- Cu3Cd2Zn in P63/mmc: r2SCAN meta-GGA density 9.11 g/cm3, energy relative to competing phases -3 meV per atom, cohesive energy 2.60 eV per atom, density of states at the Fermi level 0.25 per eV per atom
- VCo4Pt in P6/mmm: r2SCAN meta-GGA mean atomic volume 12.1 Å3/atom
- AgRu₂(P₂O₇)₂ in P-1: r2SCAN meta-GGA P–O nearest-neighbor distance 1.50 Å, Ru–O nearest-neighbor distance 1.96 Å, Ag–O nearest-neighbor distance 2.29 Å
- YZr₃MoTc₇ in P3m1, spin-orbit: if heavy: isotropic Eliashberg theory in r²SCAN superconducting critical temperature T_c from the isotropic Eliashberg equations 14.0 K
- NiGeF₆ in R-3: r²SCAN+U antiferromagnetic ordering temperature 1.8 K, magnetic transition temperature from mean-field theory (MFT) 3.0 K, θ_CW -4.4 K, total magnon bandwidth W_mag 0.96 meV, fastest spin-wave speed 0.64 km s⁻¹, spin-wave velocity along the slowest direction 0.17 km s⁻¹
- Rb₃RhCl₆ in P-3m1: HSE06 hybrid DFT lattice parameter along the a axis 7.207 Å, unit cell dimension c 8.020 Å, density 2.633 g/cm3, ⟨d_NN⟩ 2.632 Å, ⟨d_NN⟩ for Cl 2.356 Å
- KTa(BO₃)₂ in R-3: r2SCAN meta-GGA density 4.47 g/cm3, cohesive energy 6.59 eV per atom
- MAX-phase Ti₂AlN(0001)/rhombohedral ZnGeO₃(0001) Schottky contact: r²SCAN+rVV10 with HSE06 band edges (remark: this method failed a lab check: a barrier's change between two metals on one substrate) Schottky barrier to the conduction band -0.33 eV, Schottky barrier to the valence band 4.79 eV
- La₂Mn₂O₃S₂ in I4/mmm: DFT (PBEsol) (remark: not the ground state) lowest zone-centre optic mode frequency (negative when imaginary) 69.87 cm⁻¹
- Y₂NiPt₃Ge₄ in P-4m2, (112) slab, top layer PtGe, then Y₂NiPtGe₂: r2SCAN meta-GGA scalar surface stress ½ Tr f (positive if tensile) 2.0 N/m
- luzonite-type In₀.₂₅Ga₀.₇₅P: r²SCANh (remark: without LO-TO splitting) ω_max(Γ) 373 cm⁻¹
- stishovite (SiO₂): r2SCAN meta-GGA clamped-ion permittivity ε_∞ computed with the r2SCAN functional 3.26 [observed: SiO2 (phase not stated): electronic permittivity 2.3 (square of refractive index)]
- C₄H₇InO₅ in Cmcm, (110) slab, top layer H, then 2 H, C, CH, HO₂ and C, from the bulk band edges: r²SCAN+rVV10 valence band maximum below the vacuum level 6.39 eV
- Ti₄NbFe₅ in P4/mmm: r2SCAN meta-GGA number of electrons in occupied 3d states per Ti atom 2.9, occupied Ti 3d band centre relative to E_F -2.28 eV, number of electrons in occupied 4d states per Nb atom 4.4, occupied Nb 4d band centre relative to E_F -2.74 eV, number of electrons in occupied 3d states per Fe atom 6.9, occupied Fe 3d band centre relative to E_F -1.97 eV
- MgPt₂P in Pnma: r2SCAN meta-GGA Fermi-level density of states g(E_F) in the presence of SOC 0.22 per eV per atom, E_coh (SOC) 4.53 eV per atom
- MnFe₃ScIn₃O₁₂ in Pmma: r²SCAN+U+rVV10 density 5.77 g/cm3, energy relative to competing phases 29 meV per atom
- Nd₃TaO₇ in C222₁: r2SCAN meta-GGA powder d_eff 0.14 pm/V, largest nonlinear optical coefficient d with fundamental and second harmonic polarised in the same direction 0.19 pm/V, nonlinear optical Miller delta δ_M 0.004 pm/V
- YB₂C₂ in P4/mbm: r2SCAN meta-GGA bulk modulus 185 GPa [observed: bulk modulus 116 GPa (polycrystal)]
- InTiS₂ in P3m1: r²SCAN+rVV10 imaginary part of the interband dielectric function at 0.5 eV 20, imaginary part of the interband dielectric function at 0.75 eV 26, imaginary part of the interband dielectric function at 1 eV 28, imaginary part of the interband dielectric function at 1.25 eV 15, imaginary part of the interband dielectric function at 1.5 eV 11, imaginary part of the interband dielectric function at 2 eV 11
- ScZrP2 in R-3m: PET-OMat-S (machine-learned potential) E_f -1.46 eV per atom
- 3C-SiC, Ge-on-C substitution: HSE06 hybrid DFT ε(+/2+) − E_v 0.04 eV, E_c − ε(+/2+) 2.19 eV, ε(0/+) − E_v 0.48 eV
- Ni2Pt3Ag in P4/mmm: r2SCAN meta-GGA unscreened Drude plasma frequency ħω_p 6.24 eV, lowest of the three principal unscreened plasma energies 5.02 eV, localized surface plasmon resonance quality factor −ε_1/ε_2 at 633 nm 0.60, solar absorptance α_s (opaque) 28 %, visible light transmittance of a 10 nm film 20 %, spectral width of the hyperbolic regime 0.00 eV
- SrAg₂SiSe₃S in P1: r²SCAN+rVV10 E_f -0.90 eV per atom
- NaCd₆F₁₂ in R-3: r2SCAN meta-GGA free-carrier plasma frequency 2.45 eV, root mean square (RMS) electron velocity on the Fermi surface 6.71 ×10⁵ m/s, figure of merit ρ_0λ 57.0 ×10⁻¹⁶ Ω m², minimum plasma frequency 2.39 eV, maximum plasma energy ħω_p 2.48 eV, resistivity scaling figure of merit ρλ for the best axis 56.0 ×10⁻¹⁶ Ω m²
- LuFCl₂ in C2/c, 16 GPa: r2SCAN meta-GGA static relative permittivity 8.4
- RbPaH₂Cl₈ in P-1: r²SCAN with spin–orbit coupling r2SCAN+SOC band gap 2.79 eV
- Tl₂FeSe₂ in Ibam, at the lattice parameters of K₂FeSe₂: HISS (remark: doubtful: it relaxed to a cell whose proportions differ from the given one's by over 8%) magnetic moment per atom 0.80 μB/atom
- Cs3ScNp2Te6 in C2/m: r²SCAN+rVV10 cohesive energy 4.06 eV per atom, density 5.94 g/cm3, ΔH_f (incl. SOC) -1.378 eV per atom
- Sr₆Y₂Ga₄O₁₅ in C2, Y on the Sr site, 2b site (0, 0.94, 0.5), under growth conditions most favorable to the defect: r²SCAN with HSE06 band edges (remark: further charges may be stable) defect formation energy at the valence band maximum (q = +1) -2.99 eV
- ordered Hf₀.₇₅Ti₀.₂₅O₂ in P-1: r2SCAN meta-GGA energy above hull (E_hull) 27 meV per atom, cohesive energy 7.53 eV per atom, density 8.84 g/cm3, ΔH_f (incl. SOC) -3.652 eV per atom
- NaMgSbO₄ in I-42d, ion: Mn2+: r²SCAN+U, scaled to measurement r²SCAN+U emission energy E_em of Mn²⁺ 2.51 eV
- Ta₃Pt₄ in I4/mmm: r2SCAN meta-GGA number of electrons in occupied 5d states per Ta atom 3.9, occupied Ta 5d band centre relative to E_F -3.20 eV, number of electrons in occupied 5d states per Pt atom 8.9, occupied Pt 5d band centre relative to E_F -3.98 eV